NaYP₂O₇ in P2₁, substitutional germanium on the phosphorus site (site 1 of 2), site fraction 1/8 | B3LYP | calculated largest energy gap near the Fermi level: 4.976 eV | calculated occupied-unoccupied gap: 1.998 eV | net spin magnetic moment per cell: 1 μB | max. atomic spin moment ms: 0.653 μB
Y2Sc5GaN8 in C222, neutral N interstitial, 32-atom cell | r²SCAN+D3(BJ) | calculated largest energy gap near the Fermi level: 0.349 eV | calculated occupied-unoccupied gap: 0.289 eV
In₄Al₃As₇ in Imm2 | DFT (r2SCAN) | calculated largest energy gap near the Fermi level: 0.772 eV | calculated occupied-unoccupied gap: 0.772 eV
Na₂HgBr₄ in Cmmm, neutral missing sodium atom, 28-atom supercell | DFT-PBEsol (remark: doubtful: the moment doesn't fit the electron count, so bands are partly filled on this k-mesh) | calculated largest energy gap near the Fermi level: 1.980 eV | calculated occupied-unoccupied gap: 0.000 eV
GaAl2P2Sb in Cm, neutral Ga interstitial, 54-atom cell | DFT (r2SCAN) | calculated largest energy gap near the Fermi level: 1.012 eV | calculated occupied-unoccupied gap: 0.000 eV
ZnSiO₃ in Pnc2, substitutional antimony on the zinc site, site fraction 1/8 | TASK | calculated largest energy gap near the Fermi level: 3.517 eV | calculated occupied-unoccupied gap: 0.000 eV
wakefieldite (YVO₄), substitutional selenium on the vanadium site, site fraction 1/6 | DD-r²SCANH | calculated largest energy gap near the Fermi level: 2.781 eV | calculated occupied-unoccupied gap: 2.291 eV | net spin magnetic moment per cell: 1 μB | max. atomic spin moment ms: 0.188 μB; vs experimental value: undoped YVO4 (zircon, I41/amd): band gap 3.8 eV (single crystal, optical absorption and reflectance)
Ba4SSe3 in Pmmm, Cl substituting for S, 1 in 4 | hybrid DFT (HSE06) | calculated largest energy gap near the Fermi level: 2.735 eV | calculated occupied-unoccupied gap: 0.000 eV
Ca₂LaNbO₆ in R3, substitutional hafnium on the niobium site, site fraction 1/4 | rMS-RPBEl | calculated largest energy gap near the Fermi level: 3.971 eV | calculated occupied-unoccupied gap: 0.000 eV
Hg₂NBr in P6₃/mmc, substitutional chlorine on the bromine site (11-fold site), site fraction 1/8 | HISS | calculated largest energy gap near the Fermi level: 2.898 eV | calculated occupied-unoccupied gap: 2.898 eV
TiSi₃C₄ in P3m1 | hybrid DFT (HSE06) | calculated largest energy gap near the Fermi level: 1.544 eV | calculated occupied-unoccupied gap: 1.544 eV
MnWO₄ in Cmcm, neutral manganese interstitial, 36-atom supercell | r²SCAN+rVV10 (remark: not the ground state; doubtful) | calculated largest energy gap near the Fermi level: 0.672 eV
TiPt₃S₈ in P3̄m1 | MS0 | calculated largest energy gap near the Fermi level: 0.320 eV | calculated occupied-unoccupied gap: 0.320 eV
Al₇P₂As₅ in Imm2 | hybrid DFT (HSE06) | calculated largest energy gap near the Fermi level: 1.969 eV | calculated occupied-unoccupied gap: 1.969 eV
chalcopyrite ZnSiP2 in I-42d, Mg substituting for Si, 1 in 10 | DFT (r2SCAN) | calculated largest energy gap near the Fermi level: 1.627 eV | calculated occupied-unoccupied gap: 0.000 eV; vs experimental value: undoped ZnSiP2 (I-42d): band gap 2.07 eV (experimental pseudodirect gap quoted from Landolt-Börnstein)
high-temperature BaSiO₃ | DD-RSH-CAM | calculated largest energy gap near the Fermi level: 8.622 eV | calculated occupied-unoccupied gap: 8.622 eV
ordered PtS₁.₆Se₀.₄ in P3̄m1, substitutional bromine on the selenium site, site fraction 1/6 | HSE06+D3(BJ) | calculated largest energy gap near the Fermi level: 0.879 eV | calculated occupied-unoccupied gap: 0.000 eV
Ag₂O₃ in Fdd2, substitutional chromium on the silver site, site fraction 1/12 | TM | calculated largest energy gap near the Fermi level: 0.256 eV | calculated occupied-unoccupied gap: 0.000 eV
Eu₃B₂O₆ in R3̄c | hybrid DFT (HSE06) | calculated largest energy gap near the Fermi level: 2.442 eV | calculated occupied-unoccupied gap: 2.442 eV | max. atomic spin moment ms: 6.835 μB
gamma-InSe, substitutional gold on the indium site (site 2 of 2), 12.5% Au substitution | DD-RSH-CAM (remark: doubtful) | calculated largest energy gap near the Fermi level: 0.673 eV; vs experimental value: undoped InSe (R3m): band gap 1.35 eV (at an unstated temperature, from exciton peaks in transmission)
W₃Se₂Te₄ in P3m1 | hybrid DFT (HSE06) | calculated largest energy gap near the Fermi level: 0.598 eV | calculated occupied-unoccupied gap: 0.598 eV
Ga2Al4N3P3 in Cm, neutral Al vacancy (site 2 of 4), 48-atom cell | r²SCAN+D4 | calculated largest energy gap near the Fermi level: 0.417 eV | calculated occupied-unoccupied gap: 0.000 eV
cation-ordered rock-salt Li₃NbO₄, substitutional manganese on the lithium site, site fraction 1/12 | DD-r²SCANH (remark: doubtful) | calculated largest energy gap near the Fermi level: 2.579 eV
MnI₄ in P1̄ | hybrid DFT (HSE06) (remark: doubtful) | calculated largest energy gap near the Fermi level: 0.222 eV | calculated occupied-unoccupied gap: 0.222 eV